DFT results

Compound & Space group & Functional & Remark & Result & experimental value \\
\hline
Mg$_{6}$MnO$_{8}$Zn & #123 & r2SCAN+U & - & largest atom-resolved magnetic moment 4.14 μ_B; saturation magnetization 0.00 T; energetic preference for ferromagnetism over the lowest-lying alternative ordering -55 meV per magnetic atom & - \\
CoNi$_{5}$V & #8 & r2SCAN & the magnetic order is undecided & largest atom-resolved magnetic moment 1.70 μ_B; saturation magnetization 0.52 T; abs(P(E$_{F}$)) 28 %; energetic preference for ferromagnetism over the lowest-lying alternative ordering 3.4 meV per magnetic atom & - \\
Fe$_{3}$O$_{4}$Zn & #15 & r2SCAN+U & - & largest atom-resolved magnetic moment 3.40 μ_B; saturation magnetization 0.00 T; energetic preference for ferromagnetism over the lowest-lying alternative ordering -47 meV per magnetic atom & - \\
Co$_{3}$Cu$_{3}$O$_{8}$ & #115 & r2SCAN & - & largest atom-resolved magnetic moment 2.34 μ_B; saturation magnetization 0.00 T; abs(P(E$_{F}$)) 81 %; energetic preference for ferromagnetism over the lowest-lying alternative ordering -51 meV per magnetic atom & - \\
Co$_{4}$O$_{5}$ & #2 & r2SCAN+U+rVV10 & - & largest atom-resolved magnetic moment 2.68 μ_B; saturation magnetization 0.00 T; energetic preference for ferromagnetism over the lowest-lying alternative ordering -155 meV per magnetic atom & - \\
B$_{2}$Co$_{3}$Sc & #191 & r2SCAN & - & largest atom-resolved magnetic moment 0.54 μ_B; abs(P(E$_{F}$)) 3 % & - \\
Cl$_{4}$K$_{2}$Mo & #123 & r2SCAN+rVV10 & - & largest atom-resolved magnetic moment 0.74 μ_B; saturation magnetization 0.00 T; energetic preference for ferromagnetism over the lowest-lying alternative ordering -123 meV per magnetic atom & - \\
F$_{8}$Na$_{2}$Pu & #139 & r2SCAN & - & largest atom-resolved magnetic moment 1.99 μ_B; saturation magnetization 0.15 T; energetic preference for ferromagnetism over the lowest-lying alternative ordering 10 meV per magnetic atom & - \\
Mg3V2O5 & P21/m & r2SCAN & - & largest atom-resolved magnetic moment 2.11 μ_B; saturation magnetization 0.00 T; energetic preference for ferromagnetism over the lowest-lying alternative ordering -291 meV per magnetic atom & - \\
Cl$_{2}$F$_{2}$Ru & #55 & r2SCAN+rVV10 & - & largest atom-resolved magnetic moment 1.08 μ_B; saturation magnetization 0.00 T; energetic preference for ferromagnetism over the lowest-lying alternative ordering -21.7 meV per magnetic atom & - \\
BaCrSb & #129 & r2SCAN+rVV10 & - & largest atom-resolved magnetic moment 3.97 μ_B; saturation magnetization 0.00 T; abs(P(E$_{F}$)) 0.0 %; energetic preference for ferromagnetism over the lowest-lying alternative ordering -262.5 meV per magnetic atom & - \\
Cs2AgFeCl6 & Cm & r2SCAN+U+rVV10 & - & largest atom-resolved magnetic moment 3.98 μ_B; saturation magnetization 0.00 T; abs(P(E$_{F}$)) 100 %; energetic preference for ferromagnetism over the lowest-lying alternative ordering -57.5 meV per magnetic atom & Cs2AgFeCl6 (Fm-3m): ordered moment 3.5 μB (for Fe, 1.5 K, neutron powder diffraction) \\